Computed values

vdW-DF2 run on antifluorite potassium monoxide finished: energy of formation = -1.4 eV/atom; vs expt.: formation enthalpy = -363 kJ/mol (cubic)
r2SCAN run on NiPtSi2 (space group P4mm) finished: energy of formation = -0.5 eV/atom
rev-vdW-DF2 run on EuGe2-type calcium disilicide finished: energy of formation = -0.4 eV/atom; vs expt.: CaSi2 (R-3m): formation enthalpy = -151 kJ/mol
r2SCAN run on distrontium titanate (space group Pbam) finished: energy of formation = -3.2 eV/atom; vs expt.: Sr2TiO4 (I4/mmm): formation enthalpy = -2288 kJ/mol, or -3.387 eV/atom (298 K, Kubaschewski's thermochemical tables)
rVV10 run on SbAs3O4F4 (space group P1) finished: energy of formation = -1.7 eV/atom
r2SCAN+U+rVV10 run on Rb3K3CrI8 (space group C2/m) finished: energy of formation = -1.4 eV/atom
r2SCAN run on Mn3FeAl4 intermetallic (space group P4/mmm) finished: energy of formation = -0.3 eV/atom
r2SCAN-L run on B33 HfPt (space group Cmcm) finished: energy of formation = -1.1 eV/atom; vs expt.: formation enthalpy = -226 kJ/mol (experimental value quoted from Gachon et al.)
r2SCAN+U run on tin tungsten fluoride (SnWF5) (space group C2/c) finished: energy of formation = -2.4 eV/atom
vdW-DF-cx run on A15 Nb3Pb finished: energy of formation = 0.1 eV/atom; vs expt.: formation enthalpy = -41.6 kJ/mol, or -0.1078 eV/atom (high-temperature direct synthesis calorimetry)
r2SCAN run on TiNbIr2 intermetallic (space group P4/mmm) finished: energy of formation = -0.8 eV/atom
r2SCAN run on SmCoGa2 intermetallic (space group Cmmm) finished: energy of formation = -0.5 eV/atom
MS0 run on ZrNi3Ge2Si2 (space group Pm) (remark: doubtful: it includes the strain energy of another functional's geometry) finished: energy of formation = -0.3 eV/atom
r2SCAN run on cesium bismuth oxide (Cs3BiO4) (space group P-1) finished: energy of formation = -1.4 eV/atom
r2SCAN+U+rVV10 run on KBiMnCl6 (space group P-31c) finished: energy of formation = -1.6 eV/atom
r2SCAN run on EuRuO4 (space group Pbcn) finished: energy of formation = -2.0 eV/atom
rev-vdW-DF2 run on Cs2Ag2TiS4 (space group P42/mcm) finished: energy of formation = -1.1 eV/atom
r2SCAN run on CaB2S4 (space group R-3) finished: energy of formation = -1.0 eV/atom
PBEsol run on CoCu2 (space group C2/m) finished: energy of formation = 0.2 eV/atom
r2SCAN run on Sr2Ag6ZnIn intermetallic (space group C2/m) finished: energy of formation = -0.2 eV/atom
r2SCAN run on samarium palladium bismuth antimonide (Sm8Pd7BiSb16) (space group I-4m2) finished: energy of formation = -0.9 eV/atom
r2SCAN run on Ti3Co2Ga intermetallic (space group P4/mmm) finished: energy of formation = -0.4 eV/atom
optPBE-vdW run on lithium scandium tantalum oxide (LiSc2TaO6) (space group R3) finished: energy of formation = -3.3 eV/atom
r2SCAN+rVV10 run on francium potassium europium bromide (Fr2KEuBr6) (space group Fm-3m) finished: energy of formation = -2.0 eV/atom